{"formula": "RuPSe", "sg": "P21/c", "case": "Br on Se's site", "xc": "r2SCAN with HSE06 band edges", "unpaired electron count at charge +1": 0.00, "unpaired electron count at charge 0": 1, "unpaired electron count at charge -1": 0.00}
{"formula": "BaTe4O9", "sg": "C2/c, monoclinic", "xc": "DFT (r2SCAN)", "bulk modulus B [GPa]": 34}
{"formula": "NbHfLaO5", "sg": "P21, monoclinic", "xc": "DFT (r2SCAN)", "density [g/cm3]": 7.70, "formation energy with respect to competing phases [meV atom⁻¹]": 33, "cohesive energy (E_coh) [eV atom⁻¹]": 7.32}
{"formula": "Al5Cu7Ti", "sg": "Imm2, orthorhombic", "xc": "DFT (r2SCAN)", "average net Bader charge per Ti atom [e]": 1.29, "average net Bader charge per Cu atom [e]": -0.95, "average net Bader charge per Al atom [e]": 1.08}
{"formula": "Ag5Mg7Ca", "sg": "Imm2, orthorhombic", "xc": "DFT (r2SCAN)", "Fermi-level DOS projected onto Ca 3d orbitals (per eV per Ca atom)": 0.68, "Fermi-level DOS projected onto Ag 4d orbitals (per eV per Ag atom)": 0.029}
{"formula": "Al2AuTi", "sg": "P4/mmm, tetragonal", "xc": "DFT (r2SCAN)", "formation enthalpy [eV atom⁻¹]": -0.54}
{"formula": "Rb8Au5Br", "sg": "I-4", "xc": "DFT (r2SCAN)", "d_NN(Rb–Au) [Å]": 3.47, "d_NN(Rb–Br) [Å]": 3.49}
{"formula": "SrCuO2", "sg": "Cmcm", "xc": "r2SCAN+U", "calculated Kane energy E_P of the lowest direct interband transition [eV]": 0.00, "calculated absorption onset relative to the band gap [eV]": 0.06, "refractive-index anisotropy at 589 nm": 1.309, "index of refraction at 589 nm": 2.68}
{"formula": "LaPS", "sg": "Pnma, orthorhombic", "case": "at a temperature of 600 K", "xc": "DFT (r2SCAN)", "median v_g (heat carriers, lowest-κ direction) [km/s]": 1.9, "median phonon lifetime (heat-carrying modes, minimum-κ direction) [ps]": 8.9}
{"formula": "Li4PoTe", "sg": "P4/mmm, tetragonal", "xc": "hybrid DFT (HSE06)", "energy relative to the composition-weighted average of Li2Po and Li2Te in their Fm-3m forms [meV atom⁻¹]": 2.027}
{"formula": "NaTmS2O8", "sg": "P21/m, monoclinic", "case": "at a temperature of 300 K", "xc": "DFT (r2SCAN)", "cubic-to-harmonic force ratio in percent at classical thermal displacements": 12, "four-phonon scattering as a percentage of all scattering of heat-carrying phonons": 19, "coherence contribution to lattice thermal conductivity in percent": 18}
{"formula": "Ga4As3N", "sg": "P-43m, cubic", "case": "As 3d core electrons, reference: arsenic, in space group 166", "xc": "DFT (r2SCAN)", "XPS binding energy referenced to E_F [eV]": 40.05, "XPS chemical shift [eV]": -1.65, "ΔBE (initial-state contribution) [eV]": -1.73, "screening contribution to the core-level shift [eV]": 0.09}
{"formula": "CuLaCaSe3", "sg": "Cmcm, orthorhombic", "xc": "r2SCAN+rVV10", "elastic stiffness C11 [GPa]": 114, "elastic stiffness C12 [GPa]": 34.9, "elastic stiffness C13 [GPa]": 21.7, "elastic stiffness C22 [GPa]": 70.4, "elastic stiffness C23 [GPa]": 36.5, "elastic stiffness C33 [GPa]": 90.0}
{"formula": "BiAgSe2", "sg": "Fdd2, orthorhombic", "xc": "r2SCAN+rVV10", "elastic stiffness C11 [GPa]": 74.6, "elastic stiffness C12 [GPa]": 33.5, "elastic stiffness C13 [GPa]": 33.6, "elastic stiffness C22 [GPa]": 101, "elastic stiffness C23 [GPa]": 31.9, "elastic stiffness C33 [GPa]": 57.4}
{"formula": "Pd6BP", "sg": "P-31c", "xc": "DFT (r2SCAN)", "Im ε_inter at ħω = 0.5 eV": 76, "Im ε_inter at ħω = 0.75 eV": 48, "Im ε_inter at ħω = 1 eV": 30, "Im ε_inter at ħω = 1.25 eV": 29, "Im ε_inter at ħω = 1.5 eV": 26, "Im ε_inter at ħω = 2 eV": 15}
{"formula": "Hf2CN4", "sg": "P-3m1, trigonal", "case": "Ni dopant on a Hf site", "xc": "r2SCAN with HSE06 band edges", "zero-phonon line for electron capture in charge state -1 [eV]": 2.05, "relaxation energy E_rel (electron capture, initial charge -1) [eV]": 0.56, "mean phonon energy E_ph for capture of an electron by the -1 charge state [meV]": 72, "PL band maximum ħω_max for radiative capture of a CBM electron in charge state -1 [eV]": 1.50}
{"formula": "Bi2Ba5OTe", "sg": "P4/mmm, tetragonal", "case": "p-type conduction", "xc": "HSE06+SOC", "thermopower S with 1e+18 carriers/cm³ at 900 K [μV K⁻¹]": 136, "thermopower S with 1e+19 carriers/cm³ at 900 K [μV K⁻¹]": 240, "thermopower S with 1e+20 carriers/cm³ at 900 K [μV K⁻¹]": 96}
{"formula": "SrSi6N8", "sg": "Imm2", "xc": "DFT (r2SCAN)", "elastic stiffness C11 [GPa]": 280, "elastic stiffness C12 [GPa]": 98.6, "elastic stiffness C13 [GPa]": 65.3, "elastic stiffness C22 [GPa]": 323, "elastic stiffness C23 [GPa]": 75.3, "elastic stiffness C33 [GPa]": 383}
{"formula": "AuPt2Rh", "sg": "R-3m, rhombohedral", "xc": "DFT (r2SCAN)", "unscreened Drude ħω_p [eV]": 6.70, "smallest eigenvalue of the unscreened plasma frequency tensor [eV]": 5.83, "plasmonic FOM (−Re ε/Im ε) at 633 nm": 0.77, "solar absorptance α_s (opaque) [%]": 25, "T_lum (film thickness 10 nm) [%]": 19, "hyperbolic spectral bandwidth Δ(ħω) [eV]": 0.00}
{"formula": "Sc3YO6", "sg": "R-3, rhombohedral", "xc": "DFT-PBEsol", "remark": "without LO-TO splitting", "highest-frequency Γ mode without LO–TO splitting [1/cm]": 630}
{"formula": "AlZnAsS", "sg": "R3m, rhombohedral", "case": "H in an interstitial position, under the most favorable growth conditions for the defect", "xc": "r2SCAN with HSE06 band edges", "defect formation energy of the +1 charge state for E_F at the valence band edge [eV]": 1.16, "defect formation energy of the -1 charge state for E_F at the valence band edge [eV]": 3.31}
{"formula": "PbF2", "sg": "Fm-3m, cubic", "xc": "r2SCAN shifted to the HSE06 gap", "long-wavelength refractive index": 1.80, "electronic dielectric constant": 3.25, "index of refraction at 589 nm": 1.84, "constringence": 35, "E_onset (direct absorption, α = 1/μm) [eV]": 5.86, "calculated E_onset − E_g [eV]": 0.13, "expt.": "refractive index 1.7722 (at 550 nm, 293 K), electronic permittivity 2.9 (fluorite, approximate value)"}
{"formula": "Y2PbO4", "sg": "Fd-3m, cubic", "xc": "DFT (r2SCAN)", "m_e* [m0]": 1.20}
{"formula": "MgHf4N2Te", "sg": "P-6m2, hexagonal", "xc": "MS0", "formation enthalpy [eV atom⁻¹]": -0.94}